Compound  Symmetry  System  measured  Theory  Result
Y₂ScAg₃  No. 123  -  -  r²SCAN  ρλ figure of merit for c-axis transport 14.08 10⁻¹⁶ Ω m²
Cs₂O(0001) on rhombohedral Al₂O₃(0001)  -  -  -  r2SCAN+rVV10 with HSE06 band edges  VBO (Cs₂O relative to Al₂O₃) 4.43 eV; CBO (Cs₂O relative to Al₂O₃) -1.50 eV
Li₄MnV₃(PO₄)₄  No. 6  -  -  r2SCAN+U  Nv at room temperature 1.2e+21 per cm³; splitting between the top valence band and the next same-spin band 0.00 eV; absolute VBM↑–VBM↓ separation 0.01 eV
SrAlInSnO₆  No. 146  (11-20) in-plane biaxial strain of +1%  -  r²SCAN  volume per atom 14.6 A^3/atom
Na₃NiGa₂O₆  No. 12  -  -  HSE06  largest magnitude of the magnetisation integrated over one Ni-centred atomic sphere 0.90 μ_B
o-YMnO₃  -  -  Curie-Weiss temperature = -67 K (orthorhombic, magnetic susceptibility); YMnO3 (P63cm): highest magnon energy = 16 meV (roughly, at 7 K, by inelastic neutron scattering, on a single crystal); YMnO3 (hexagonal, P63cm): Curie temperature = 43 K (highly strained regions of oxygen-deficient film on Al2O3, coexisting with antiferromagnetic phase, SQUID magnetometry)  r2SCAN+U  TC 103 K; TMF 162 K; Curie–Weiss θ 162 K; energy span of the magnon dispersion 44 meV; spin-wave stiffness constant D 38 meV Å²; exchange constant A 1.1 pJ/m
BeVF5  C2/c  -  -  r2SCAN+U  V local moment 1.55 μ_B
BaPd2Ga5  Immm  -  -  r²SCAN  occupation n_5p per Ba atom 5.9; normalized first moment of the occupied Ba 5p projected density of states about EF -13.42 eV; occupation n_4d per Pd atom 9.2; normalized first moment of the occupied Pd 4d projected density of states about EF -3.81 eV; occupation n_4s per Ga atom 1.2; normalized first moment of the occupied Ga 4s projected density of states about EF -6.18 eV
InAl₅As₃P₃  No. 156  (0001) in-plane biaxial strain of -3%  -  PET-OMAD-S (machine-learned potential)  minimum optical phonon frequency ω_min at the Γ point (imaginary modes negative) 34.75 cm^-1
TaNbMn₂  No. 123  -  -  r²SCAN  density of states at the Fermi level with spin-orbit coupling 0.26 per eV per atom; cohesive energy with SOC 5.14 eV/atom
SrMg3Ir2  P6/mmm  -  -  r²SCAN  color coordinate L* 78; a* -1; color parameter b* 2; CIELAB chroma C* 2
KSmP₂S₇  No. 14  -  -  r²SCAN  ⟨q_Bader⟩(K) 0.86 e; ⟨q_Bader⟩(Sm) 1.98 e; ⟨q_Bader⟩(P) 1.65 e; ⟨q_Bader⟩(S) -0.88 e